DFT results

O4 V1 Yb2 (I4<sub>1</sub>/acd) by r2SCAN+U (remark: the magnetic order is undecided) → maximum on-site magnetic moment 1.40 μB, spontaneous magnetization 0.00 T, modulus of the electron spin polarization P(E<sub>F</sub>) 0.0 %
EuBrCl (P4/nmm) by r2SCAN+rVV10 → maximum on-site magnetic moment 6.91 μB, spontaneous magnetization 0.91 T, energy by which FM order is favored over the best competing order 2 meV per magnetic atom
Ba1 F1 Mn1 Sb1 (P4/nmm) by DFT (r2SCAN) → maximum on-site magnetic moment 4.19 μB, spontaneous magnetization 0.00 T, energy by which FM order is favored over the best competing order -318 meV per magnetic atom; vs measured: ordered moment = 3.66 μB (tetragonal ZrCuSiAs-type, for Mn, 4 K, neutron powder diffraction)
Li2FeVO4 (Cm) by DFT (r2SCAN) → maximum on-site magnetic moment 3.65 μB, spontaneous magnetization 0.00 T, energy by which FM order is favored over the best competing order -184.1 meV per magnetic atom
Fe9 Ga1 O16 Zn2 (Pm) by r2SCAN+U → maximum on-site magnetic moment 4.00 μB, spontaneous magnetization 1.35 T, energy by which FM order is favored over the best competing order -39 meV per magnetic atom
Cr1 F6 Zr1 (I4/mmm) by r2SCAN+rVV10 → maximum on-site magnetic moment 3.13 μB, spontaneous magnetization 0.00 T, energy by which FM order is favored over the best competing order -2 meV per magnetic atom
MnCo3B2 (Fmm2) by DFT (r2SCAN) → maximum on-site magnetic moment 2.81 μB, spontaneous magnetization 1.45 T, modulus of the electron spin polarization P(E<sub>F</sub>) 21 %, energy by which FM order is favored over the best competing order 73 meV per magnetic atom
Cu2 Sc1 Zr1 (P4/mmm) by DFT (r2SCAN) → maximum on-site magnetic moment 0.39 μB, spontaneous magnetization 0.00 T, modulus of the electron spin polarization P(E<sub>F</sub>) 0.0 %, energy by which FM order is favored over the best competing order -7 meV per magnetic atom